Simulation summary

| formula | symmetry | system | measured | functional | remark | result |
|---|---|---|---|---|---|---|
| tetragonal Ga4AlN5 | I-4m2, tetragonal | 4 GPa | - | PET-OMat-S+D3(BJ) (machine-learned potential) | - | orientation-averaged phonon thermal conductivity at 300 K 126.2 W m⁻¹ K⁻¹; phonon thermal conductivity κ_ph in the plane normal to c at 300 K 144.6 W m⁻¹ K⁻¹; lattice thermal conductivity (κ_xx + κ_yy + κ_zz)/3 at 300 K with one isotope per element 143.0 W m⁻¹ K⁻¹ |
| fluorite CdF2 | Fm-3m | - | thermal conductivity 4.3 W/(m K) (300 K) | rev-vdW-DF2 | doubtful | orientation-averaged phonon thermal conductivity at 300 K 3.964 W m⁻¹ K⁻¹; lattice thermal conductivity (κ_xx + κ_yy + κ_zz)/3 at 300 K with one isotope per element 3.974 W m⁻¹ K⁻¹ |
| orthorhombic PbGeSiN4 | Imma, orthorhombic | - | - | r2SCAN meta-GGA | doubtful | orientation-averaged phonon thermal conductivity at 300 K 6.045 W m⁻¹ K⁻¹ |
| rhombohedral MgZnO2 | R3m, rhombohedral | - | - | r2SCAN meta-GGA | - | orientation-averaged phonon thermal conductivity at 300 K 44.63 W m⁻¹ K⁻¹; phonon thermal conductivity κ_ph in the plane normal to c at 300 K 51.09 W m⁻¹ K⁻¹; lattice thermal conductivity κ_L along c at 300 K 31.72 W m⁻¹ K⁻¹; lattice thermal conductivity (κ_xx + κ_yy + κ_zz)/3 at 300 K with one isotope per element 48.81 W m⁻¹ K⁻¹ |